DFT results

Q: What does r2SCAN give for Lu₂Mo₃O₁₂ in No. 15?
A: The F_vib(50 K) is 71 meV atom⁻¹, the F_vib(100 K) is 69 meV atom⁻¹, the F_vib(200 K) is 59 meV atom⁻¹, the F_vib(298 K) is 42 meV atom⁻¹, the F_vib(600 K) is -47 meV atom⁻¹ and the F_vib(1000 K) is -219 meV atom⁻¹.

Q: What does r2SCAN+rVV10 with HSE06 band edges give for I4/mmm Hf3Te2(001) on P-3m1 AgScSe2(10-12) (remark: this method failed a lab check: a barrier's change between two metals on one substrate)?
A: The Schottky barrier Φ_n is 0.76 eV and the Schottky barrier Φ_p is 0.59 eV.

Q: What does r2SCAN give for the (210) facet of FeB-type HfSi in No. 62?
A: The specific surface energy is 1.58 J/m2.

Q: What does r2SCAN+rVV10 give for an Al (111) coating on Sb₂O₃ (100) (remark: this method failed its lab check)?
A: The reversible work per unit area to separate the interface into two free surfaces is 0.24 J/m2, the work of adhesion (lesser of the work of separation and twice the metal surface energy) is 0.24 J/m2 and the contact angle (CA) is 140 deg.

Task: estimate the r2SCAN result for Ca2Ni2Rh in Immm.
Answer: density of states at the Fermi energy 0.42 per eV per atom

Task: estimate the r2SCAN+D4 result for Li₂ZnSnSe₄ in No. 7.
Answer: volume 24.5 Å^3/atom
In experiments on it, the volume is 24.45 Å³/atom (296 K, diffraction).

Q: What does r2SCAN with HSE06 band edges give for a silicon interstitial (Siᵢ) in olivine-type Mg₂SiS₄ (optimal growth conditions for forming the defect)?
A: The defect formation energy E^f for a mid-gap Fermi level is 3.87 eV.

Task: estimate the MACE-MPA-0+D3(BJ) (machine-learned potential) result for Cu2CdSiTe3S in Cm.
Answer: transverse elastic wave velocity in the polycrystal 1.775 km/s and θ_D^el 202.5 K